{"compound": "Mn2Mo intermetallic", "space_group": "I4/mmm, No. 139", "method": "OFR2", "remark": "doubtful", "volume per atom [Å^3/atom]": 12.7}
{"compound": "ZrZn7", "space_group": "Fm-3m", "method": "DFT-HSE06", "volume per atom [Å^3/atom]": 16.6}
{"compound": "lanthanum nickel antimonide LaNiSb2", "space_group": "P4/nmm, No. 129", "system": "biaxial ε∥ = +1%, (110) plane", "method": "DFT-HSE06", "volume per atom [Å^3/atom]": 24.6}
{"compound": "InGa5B2P8", "space_group": "R3m, No. 160", "system": "ε_[0001] = -0.8%, uniaxial", "method": "PET-OMAD-S (machine-learned potential)", "volume per atom [Å^3/atom]": 18.4}
{"compound": "BaAuAg intermetallic", "space_group": "C2/m, No. 12", "system": "ε_[100] = -1.5%, uniaxial", "method": "DFT-PBEsol", "volume per atom [Å^3/atom]": 27.3}
{"compound": "TiFe3Al2 intermetallic", "space_group": "P4/mmm, No. 123", "system": "biaxial ε∥ = -3.6%, (001) plane", "method": "DFT-PBEsol", "volume per atom [Å^3/atom]": 11.4}
{"compound": "K4Li2AlGaP4", "space_group": "I222, No. 23", "system": "biaxial ε∥ = -1.5%, (001) plane", "method": "MACE-MPA-0+D3(BJ) (machine-learned potential)", "volume per atom [Å^3/atom]": 21.7}
{"compound": "bismuth oxide BiO2", "space_group": "C2/c, No. 15", "method": "r²SCAN+rVV10", "volume per atom [Å^3/atom]": 14.0, "observed": "volume = 13.98 Å³/atom (diffraction)"}
{"compound": "ZrSnO4", "space_group": "Cmmm", "method": "HSEsol", "volume per atom [Å^3/atom]": 12.2}
{"compound": "cesium rubidium sodium arsenide CsRbNaAs", "space_group": "P6_3mc, No. 186", "system": "under 2 GPa pressure", "method": "DFT-PBEsol", "volume per atom [Å^3/atom]": 32.9}
{"compound": "lead telluride PbTe", "space_group": "P6_3/mmc, No. 194", "system": "ε_[11-20] = +0.8%, uniaxial", "method": "DFT-PBEsol", "volume per atom [Å^3/atom]": 34.1, "observed": "unstrained PbTe (Fm-3m): volume = 33.61 Å³/atom (298 K, diffraction)"}
{"compound": "Nb2MoWB2", "space_group": "Pm", "method": "DFT-r2SCAN", "volume per atom [Å^3/atom]": 12.9}
{"compound": "Zr9Ir7In14 intermetallic", "space_group": "Fm-3m, No. 225", "method": "DFT-r2SCAN", "volume per atom [Å^3/atom]": 20.9}
{"compound": "potassium sodium strontium bromide KNaSr2Br6", "space_group": "R3, No. 146", "method": "MACE-MPA-0+D3(BJ) (machine-learned potential)", "volume per atom [Å^3/atom]": 35.7}
{"compound": "Co3Ni intermetallic", "space_group": "I4/mmm, No. 139", "method": "MEAM (force field)", "volume per atom [Å^3/atom]": 11.0}
{"compound": "zirconium tungsten oxide Zr3WO8", "space_group": "P1, No. 1", "method": "PET-MAD-S 1.6 (machine-learned potential)", "volume per atom [Å^3/atom]": 11.4}
{"compound": "Sr3CaZn2 intermetallic", "space_group": "P4/mmm, No. 123", "method": "r²SCAN+D4", "volume per atom [Å^3/atom]": 35.3}
{"compound": "K3LiSiO4", "space_group": "P2_1/c, No. 14", "method": "DFT-r2SCAN", "volume per atom [Å^3/atom]": 15.2, "observed": "volume = 15.41 Å³/atom (diffraction)"}
{"compound": "potassium thallium zirconium bromide KTlZrBr6", "space_group": "P-31c, No. 163", "method": "r²SCAN+rVV10", "volume per atom [Å^3/atom]": 36.1}
{"compound": "La2Sb4O8BrCl", "space_group": "I4/mmm, No. 139", "method": "DFT-PBEsol", "volume per atom [Å^3/atom]": 16.5}
{"compound": "magnesium indium oxide MgIn2O4", "space_group": "Cmcm, No. 63", "method": "MACE-MPA-0 (machine-learned potential)", "volume per atom [Å^3/atom]": 12.0}
{"compound": "BaCuPS4", "space_group": "I-4, No. 82", "method": "r²SCAN+rVV10", "volume per atom [Å^3/atom]": 25.6}
{"compound": "lithium beryllium gallium arsenide LiBeGaAs2", "space_group": "P-4m2, No. 115", "method": "DFT-r2SCAN", "volume per atom [Å^3/atom]": 17.3}
{"compound": "lanthanum copper gold germanide La2Cu4AuGe3", "space_group": "P-4m2, No. 115", "method": "DFT-r2SCAN", "volume per atom [Å^3/atom]": 18.4}